First-principles data

crystal, space group, case, method, remark, result, experiment
CdI2-type GeI2, P-3m1, -, vdW-DF-cx, -, formation energy -0.34 eV atom⁻¹, "formation enthalpy = -77.83 kJ/mol (powder, 298 K, solution calorimetry)"
Zr2Cu3In2, R-3m, -, SevenNet-l3i5 (machine-learned potential), -, softest optical mode frequency at q = 0 (negative if unstable) 64.06 cm⁻¹, -
t-LaVO4, -, -, r2SCAN, without LO-TO splitting, ω_max(Γ) 883 cm⁻¹, "LaVO4 (monazite, P21/c): highest zone-centre phonon = 881 cm⁻¹ (infrared)"
Y4MnS7, Cm, -, r2SCAN, -, ratio of bulk modulus to shear modulus 2.08; longitudinal speed of sound 5.64 km s⁻¹; shear sound velocity 3.05 km s⁻¹; average speed of sound 3.41 km s⁻¹; TD 362 K; theoretical minimum κL 0.83 W/m-K, -
Ca3Ni3PdO8, R-3m, -, HSE06, -, theoretical lowest direct bandgap 3.23 eV, -
MgZrZn, P4/nmm, -, PBEsol, without LO-TO splitting, ω_max(Γ) 237 cm⁻¹, -
AgInNpS4, Imma, -, r2SCAN, -, energy above hull (E_hull) 37 meV per atom; atomization energy per atom 4.17 eV atom⁻¹; mass density 5.75 g/cm3; formation energy with SOC -1.095 eV atom⁻¹, -
Cu(IO3)2, P21, -, r²SCAN shifted to the HSE06 gap, -, "E_onset (direct absorption, α = 1/μm) 3.75 eV; theoretical absorption onset relative to the band gap 0.02 eV; E_onset (direct absorption, α = 10/μm) 4.16 eV; linear absorption coefficient (direct transitions, 589 nm) 0.00 per μm; ideal solar cell efficiency for a 0.5 μm thick absorber with direct absorption only 0.4 %", -
Zr6MoRh5, Cmmm, -, r2SCAN, -, hyperbolic window width 0.00 eV; average interband contribution to Im(ε) in the 800–2500 nm range 38, -
YPtAuAg, I-4m2, uniaxial [001] strain of +1%, PBEsol, without LO-TO splitting, ω_max(Γ) 194 cm⁻¹, -
MgNiTe2, P-3m1, -, r2SCAN, -, mass density 6.08 g/cm3; signed distance to the hull of all other phases (positive above) 157 meV per atom; atomization energy per atom 3.20 eV atom⁻¹, -
C, Fd-3m, Mg on C's site next to interstitial H, HSE06, shallow levels aren't counted, highest stable q 1 e; lowest stable net charge -1 e, -